formula, symmetry, system, measured, functional, remark, result
La4NiSn8, "Pmm2, no. 25", -, -, DFT (r2SCAN), -, electronic DOS at the Fermi energy 0.37 per eV per atom
MgMnInO4, "P4_122, no. 91", -, -, r²SCAN+U, -, modulus of the manganese nuclear quadrupole coupling e²Qq/h 36.1 MHz; highest pure quadrupole resonance frequency of manganese 10.8 MHz; V_zz(In) 8.90 ×10²¹ V/m²; In quadrupolar asymmetry parameter η_Q 0.94; modulus of the indium nuclear quadrupole coupling e²Qq/h 166 MHz; highest pure quadrupole resonance frequency of indium 25.6 MHz
Hf2Ni3As3, "Pnma, no. 62", -, -, DFT (r2SCAN), -, electronic density of states N(E_F) with SO coupling 0.47 per eV per atom
La(CN2)F, P21/m, -, -, DFT (r2SCAN), -, high-frequency dielectric constant 4.02; ionic dielectric constant 9.30; optical index n 2.01; double refraction 0.488; below-gap reflectance 0.112; electronic polarizability α_e 8.07 Å³ per formula unit
BaAl(BO3)F2, "P-62c, no. 190", -, -, DFT (r2SCAN), -, mean on-site interatomic force constant (IFC) for Ba 89 N/m; mean on-site interatomic force constant (IFC) for Al 411 N/m; mean on-site interatomic force constant (IFC) for B 650 N/m; mean on-site interatomic force constant (IFC) for O 372 N/m; mean on-site interatomic force constant (IFC) for F 109 N/m
LaVO4(010) [P2_1/c] contacted by MoP(10-10) [P-6m2], -, -, -, r²SCAN+rVV10 with HSE06 band edges, this method failed a lab check: a barrier's change between two metals on one substrate, n-type barrier height 1.27 eV; p-type barrier height 3.85 eV
Fm-3m TaC(100) on P63/mmc Be(0001), -, -, -, r²SCAN+rVV10, -, work of separation (WoS) 1.88 J m⁻²; shortest interatomic distance across the interface 1.81 Å; junction contact potential -1.78 eV
Ti6MnIr5, "Cmmm, no. 65", -, -, DFT (r2SCAN), -, titanium 3d density of states at the Fermi energy per eV per titanium atom 0.93; manganese 3d density of states at the Fermi energy per eV per manganese atom 0.54; iridium 5d density of states at the Fermi energy per eV per iridium atom 0.33
KSb, "P2_1/c, no. 14", "Se_{Sb}, Wyck. 4e, frac. coords [0.32, 0.6, 0.29]", -, r²SCAN+rVV10 with HSE06 band edges, -, "PL FWHM (300 K, electron capture, initial charge +1) 0.30 eV"
CsTlNpF6, "P312, no. 149", -, -, r²SCAN+U, -, V_zz(F) 2.78 ×10²¹ V/m²; F quadrupolar asymmetry parameter η_Q 0.47
Rh2In3, -, "(0001) film, about 11 Å thick, with Al for the outermost In", -, hybrid DFT (HSE06), -, density of states within about 0.2 eV of the Fermi energy 0.421 states/eV per atom
Ruddlesden-Popper Ba2ZrO4, I4/mmm, -, volume 17.16 Å³/atom (diffraction), AFQMC on the volume (with the RPA's size correction), -, B_0 (AFQMC) 111.9 GPa; equilibrium volume V_0 from auxiliary-field QMC 16.84 Å^3/atom; volume correction ΔV/V from AFQMC -0.6 %
CsCd(NO2)3, R3, -, -, DFT (r2SCAN), -, largest component of the Pockels tensor 2.90 pm/V; largest product of the cubed refractive index and the Pockels coefficient 14.0 pm/V; largest electro-optic n³r normalised to the permittivity along the field 2.50 pm/V
ZnPtCrO3, "P3m1, no. 156", -, -, r²SCAN+U, -, crystallographic density D_x 8.74 g/cm³; energy relative to competing phases 79 meV/atom; DOS at the Fermi level 0.08 per eV per atom
Pt2AsTe, "P-6m2, no. 187", -, -, HISS, -, softest optical mode frequency at q = 0 (negative if unstable) 40.10 cm⁻¹
Pd15Sn4Bi, "P4/mmm, no. 123", -, -, DFT (r2SCAN), -, V_zz(Bi) 8.60 ×10²¹ V/m²; Bi quadrupolar asymmetry parameter η_Q 0.00; modulus of the bismuth nuclear quadrupole coupling e²Qq/h 87.7 MHz; highest pure quadrupole resonance frequency of bismuth 14.6 MHz
Zr2AgZn, Pmm2, -, -, DFT-PBEsol, -, softest optical mode frequency at q = 0 (negative if unstable) 64.11 cm⁻¹; e-ph coupling constant 0.773; electronic mean free path ℓ at 300 K 3.268 nm
W3MoTe2Se6, "P-6m2, no. 187", -, -, r²SCAN+rVV10, -, highest lattice vibrational frequency 305 cm⁻¹; average phonon frequency ⟨ω⟩ 181 cm⁻¹; Debye temp. (from avg. phonon frequency) 348 K; largest phonon band gap 0 cm⁻¹; zero-point energy 33.7 meV/atom; c_V(298 K) 0.202 J/(g K)
MgZrMo3O12, "Pna2_1, no. 33", -, -, hybrid DFT (HSE06), -, computed E_g (direct) 5.00 eV; computed band gap in the presence of spin-orbit coupling 4.97 eV
La2YB10O19, "C2, no. 5", -, -, DFT (r2SCAN), -, mean Bader charge on lanthanum atoms 2.19 e; mean Bader charge on yttrium atoms 2.05 e; mean Bader charge on boron atoms 2.43 e; mean Bader charge on oxygen atoms -1.62 e
Ac2NpO5, C2/c, -, -, r²SCAN+U, -, actinium 6d occupation number per atom 1.1; band center ε_6d − E_VBM of occupied Ac states -3.57 eV; actinium 5f occupation number per atom 0.4; band center ε_5f − E_VBM of occupied Ac states -2.98 eV; neptunium 6d occupation number per atom 1.4; band center ε_6d − E_VBM of occupied Np states -3.91 eV
AcBi3S6, P21/m, "Ac on Bi's site, site 2e at 0.81 0.25 0.52, in the growth that favours it most", -, r²SCAN+rVV10 with HSE06 band edges, further charges may be stable, midgap formation energy -0.07 eV
Zr4GaP, "P4/mcc, no. 124", -, -, DFT (r2SCAN), -, "abs. cross section per particle volume (small sphere in water, 400–700 nm) 16 μm²/μm³; abs. cross section per particle volume (small sphere in water, 700–1350 nm) 4.7 μm²/μm³"
Sc4InC2Bi, "P-6m2, no. 187", -, -, DFT (r2SCAN), -, ρλ along the worst axis 417 ×10⁻¹⁶ Ω m²
Ca2Cu4InGa3, P-4m2, -, -, DFT (r2SCAN), -, ε_2^inter(0.5 eV) 94; ε_2^inter(0.75 eV) 50; ε_2^inter(1 eV) 32; ε_2^inter(1.25 eV) 22; ε_2^inter(1.5 eV) 21; ε_2^inter(2 eV) 15
RbSm3F10, Fm-3m, -, -, DFT (r2SCAN), 4f levels left out, energy above the convex hull 0.0 meV/atom; crystallographic density D_x 5.77 g/cm³
27R-SiC, R3m, "N on C's site, site 3a at 0 0 0.47", "SiC (27R, R3m): defect level below the conduction band 0.03 eV (single crystal, for N, donor, thermal ionization energy at nitrogen concentration about 3e18 cm-3)", r²SCAN with HSE06 band edges, -, donor level (1+/0) above E_v 2.86 eV; donor level (1+/0) below E_c 0.06 eV
AgZn2InTe4, I-42m, -, -, r²SCAN+rVV10, -, per cent change in a-axis length for a unit-cell volume change of 1 per cent 0.35; percentage change in lattice constant c for a volume change of 1% 0.31
Zr2InGa, "P4/mmm, no. 123", -, -, MS2, -, enthalpy of formation -0.54 eV atom⁻¹
LiCuNpO4, "Imma, no. 74", -, -, DFT (r2SCAN), -, size of the spin moment per neptunium atom with spin-orbit interaction included 0.89 Bohr magnetons; total spin magnetic moment with spin-orbit coupling 0.95 μB per formula unit
CaMg2La, "Fm-3m, no. 225", -, -, DFT-PBEsol, -, enthalpy of formation -0.10 eV atom⁻¹
Au2Al2Bi, "I4/mmm, no. 139", -, -, DFT (r2SCAN), -, gold 5d occupation number per atom 9.6; DOS-weighted average of E − E_F over occupied Au 5d states -5.75 eV; aluminum 3p occupation number per atom 2.2; DOS-weighted average of E − E_F over occupied Al 3p states -4.60 eV; bismuth 6s occupation number per atom 1.9; DOS-weighted average of E − E_F over occupied Bi 6s states -10.75 eV